Computed values

Calculations on monoclinic SnSrS3 in C2/m, No. 12 with DFT (PBEsol) yield a ΔHf of -1.06 eV atom⁻¹.

Calculations on rhombohedral MoLi2O4 in R-3, No. 148 with r2SCAN0 yield a ΔHf of -2.28 eV atom⁻¹. Measurements on MoLi2O4 (R-3) find a formation enthalpy of -1520 kJ/mol (298.15 K, National Bureau of Standards evaluation of thermochemical measurements).

With DFT (r2SCAN), we obtain for rhombohedral PbRb6F12 in R-3, No. 148 a ΔHf of -2.43 eV atom⁻¹.

Calculations on Sc3Pt2Zn in P4/mmm with vdW-DF-C09 yield a ΔHf of -1.03 eV atom⁻¹.

With r2SCAN+U, we obtain for tetragonal Nb2FeO6 in P4_2/mnm, No. 136 a ΔHf of -2.69 eV atom⁻¹.

With r2SCAN+SOC, we obtain for orthorhombic RhHf in Pmma, No. 51 (remark: doubtful: it includes the strain energy of another functional's geometry) a ΔHf of -0.88 eV atom⁻¹. Experimentally, RhHf (phase not stated) has a formation enthalpy of -191.6 kJ/mol (standard enthalpy, calorimetry at 1400 K, high-temperature mixing calorimetry).

With DFT (r2SCAN), we obtain for Y5AgSe3S in Cm a ΔHf of -1.73 eV atom⁻¹.

Calculations on rhombohedral TaAgO3 in R3c, No. 161 with HSEsol yield a ΔHf of -2.14 eV atom⁻¹.

Calculations on tetragonal Cd2AgBO4 in I-42m, No. 121 with DFT (r2SCAN) yield a ΔHf of -1.42 eV atom⁻¹.

Calculations on tetragonal Ir2SrSi2 in I4/mmm, No. 139 with hybrid DFT (HSE06) yield a ΔHf of -0.99 eV atom⁻¹.

With hybrid DFT (HSE06), we obtain for trigonal CdSiTeO6 in P312, No. 149 a ΔHf of -1.65 eV atom⁻¹.

Calculations on rhombohedral Be3YAs3 in R-3, No. 148 with DFT (r2SCAN) yield a ΔHf of -0.66 eV atom⁻¹.

Calculations on orthorhombic Zn3Hf2Si in Fmmm, No. 69 with hybrid DFT (HSE06) yield a ΔHf of -0.36 eV atom⁻¹.

With DFT (r2SCAN), we obtain for tetragonal Y3CaSi8 in P-4m2, No. 115 a ΔHf of -0.53 eV atom⁻¹.

Calculations on GaMo4S8 in F-43m with OFR2 yield a ΔHf of -0.88 eV atom⁻¹.

Calculations on trigonal W2TaSe4Te2 in P3m1, No. 156 with rVV10 yield a ΔHf of -0.32 eV atom⁻¹.